Simulation summary

Within HSE06+D3, KLa2I5 (I4/mcm) is found to have a volume per atom of 34.9 Å3/atom.

Within r2SCAN+rVV10, CsMnFeS3 (C2221) is found to have a theoretical density of 3.92 g/cm^3 and an E_coh per atom of 4.11 eV per atom.

Within DFT (PBE), Ca3Zn2CdS3Se3 (P31m) (remark: doubtful) is found to have a direction-averaged hole mass mh (harmonic mean) of 0.354 mₑ.

Within r2SCAN+D3, Ta3SeI7 (P3m1) is found to have an exfoliation energy (E_exf) of 20.0 meV Å⁻².

Sr4PtSe3 (Pm-3m) was studied in derived from perturbation theory for the dielectric response (r2SCAN), where its maximum principal refractive index n_max equals 2.39 and its mean Born dynamical charge on Pt equals -2.02 e.

In experiments on PbF2 (Fm-3m) at ambient pressure, the volume is 17.46 Å³/atom (diffraction). PbF2 (Fm-3m) (under 15 GPa) was studied in DFT (r2SCAN), where its volume per atom equals 15.0 Å3/atom.

In the lab, LiN3 (C2/m) shows a density of 1.84 g/cm³ (monoclinic). LiN3 (C2/m) was studied in DFT (r2SCAN), where its theoretical density equals 1.90 g/cm^3, its formation energy with respect to competing phases equals 52 meV per atom and its E_coh per atom equals 4.15 eV per atom.

SrIrN (P42/mmc) was studied in r2SCAN+D3, where its volume per atom equals 18.3 Å3/atom.